Computed values

crystal  space group  method  result  expt.
Mg3Mo2Al18  Fd-3m  r2SCAN  distance to the convex hull 0.0 meV per atom; cohesive energy E_c 3.68 eV atom⁻¹; Fermi-level density of states 0.28 per eV per atom; unrenormalized Sommerfeld coefficient γ_0 15.4 mJ/(mol K²); mass density 3.23 g cm⁻³  -
monoclinic Fe₂Pd₄Pt₃  C2/m, #12  r2SCAN  distance to the convex hull 35 meV per atom; cohesive energy E_c 4.94 eV atom⁻¹; Fermi-level density of states 0.79 per eV per atom; unrenormalized Sommerfeld coefficient γ_0 16.65 mJ/(mol K²); mass density 14.2 g cm⁻³; SOC-corrected formation energy -0.176 eV atom⁻¹  -
hexagonal Pt₃Zr₅  P6₃/mcm, #193  r2SCAN  distance to the convex hull 16 meV per atom; cohesive energy E_c 6.59 eV atom⁻¹; Fermi-level density of states 0.97 per eV per atom; unrenormalized Sommerfeld coefficient γ_0 18.24 mJ/(mol K²); mass density 10.86 g cm⁻³; SOC-corrected formation energy -0.915 eV atom⁻¹  Sommerfeld coefficient = 21.52 mJ/(mol K²) (from the heat capacity, on a polycrystal)
trigonal CaGaIrO₆  P3̄1c, #163  r2SCAN  distance to the convex hull 85 meV per atom; cohesive energy E_c 4.83 eV atom⁻¹; Fermi-level density of states 0.38 per eV per atom; unrenormalized Sommerfeld coefficient γ_0 8.01 mJ/(mol K²); mass density 5.86 g cm⁻³; SOC-corrected formation energy -1.608 eV atom⁻¹  -
tetragonal Ge₂MgTm₂  P4/mbm, #127  r2SCAN  distance to the convex hull 0.0 meV per atom; Fermi-level density of states 0.24 per eV per atom; unrenormalized Sommerfeld coefficient γ_0 2.85 mJ/(mol K²); mass density 7.90 g cm⁻³  -
Ni2HfSi  P63/mmc  r2SCAN  distance to the convex hull 44 meV per atom; cohesive energy E_c 5.85 eV atom⁻¹; Fermi-level density of states 0.66 per eV per atom; unrenormalized Sommerfeld coefficient γ_0 6.28 mJ/(mol K²); mass density 9.99 g cm⁻³; SOC-corrected formation energy -0.764 eV atom⁻¹  -
Pt2Sb  Cmc21  r2SCAN  distance to the convex hull 57 meV per atom; cohesive energy E_c 4.92 eV atom⁻¹; Fermi-level density of states 0.46 per eV per atom; unrenormalized Sommerfeld coefficient γ_0 3.27 mJ/(mol K²); mass density 15.4 g cm⁻³; SOC-corrected formation energy -0.237 eV atom⁻¹  -
LaRh2ZnSi  P4/nmm  r2SCAN  distance to the convex hull 0.0 meV per atom; cohesive energy E_c 5.14 eV atom⁻¹; Fermi-level density of states 0.34 per eV per atom; unrenormalized Sommerfeld coefficient γ_0 4.05 mJ/(mol K²); mass density 8.14 g cm⁻³  -